First-principles data

formula & space group & method & remark & result & measured \\
\hline
tetragonal HgGaAlS$_4$ & I$\bar{4}$ & r²SCAN & - & shear modulus of elasticity 23 GPa; modulus of elasticity in tension 58 GPa & - \\
a-La$_{0.6}$Y$_{0.4}$O$_{1.5}$/4H-SiC heterojunction & - & r2SCAN with hybrid band edges & a learned potential made the glass; this method failed a lab check: barrier for electrons & conduction band discontinuity (barrier for electrons) 0.0390 eV & - \\
monoclinic Cu$_2$ZnSiSe$_3$S & Cm & r²SCAN & - & energy above the convex hull 10 meV atom⁻¹; cohesive energy 3.59 eV per atom; theoretical density 5.02 g/cm3 & - \\
hexagonal SrFe$_3$Si$_2$ & P6$_3$/mmc & r²SCAN & - & colour parameter L* 74; CIELAB a* 5; b* (CIELAB color) 6; CIELAB chroma 8 & - \\
monoclinic C$_{10}$H$_{17}$N$_5$O$_5$ & P2$_1$ & r2SCAN+rVV10 & - & shortest H–O distance 0.97 Å; shortest H–N distance 1.02 Å; shortest C–H distance 1.08 Å; shortest C–O distance 1.24 Å; shortest C–N distance 1.32 Å; NN C–C separation 1.37 Å & - \\
ZrIr3 on 3C-SiC(001) & - & r2SCAN with HSE06 band edges & this method failed its lab check & barrier height Φ$_{Bn}$ 0.52 eV; barrier height Φ$_{Bp}$ 1.70 eV & - \\
hexagonal indium manganite & P6$_3$cm & r2SCAN+U & the magnetic order is undecided & largest atom-resolved magnetic moment 3.27 μ_B; spontaneous magnetization 0.27 T; ferromagnetic stabilization energy relative to the lowest competing magnetic order -39 meV per magnetic atom & ordered moment = 3.25 μB (hexagonal manganite, for Mn, 1.5 K, neutron powder diffraction) \\
cubic Pt$_3$InC & Pm$\bar{3}$m & r²SCAN & - & lowest zone-center optical phonon frequency (negative if imaginary) -72.60 cm^-1 & - \\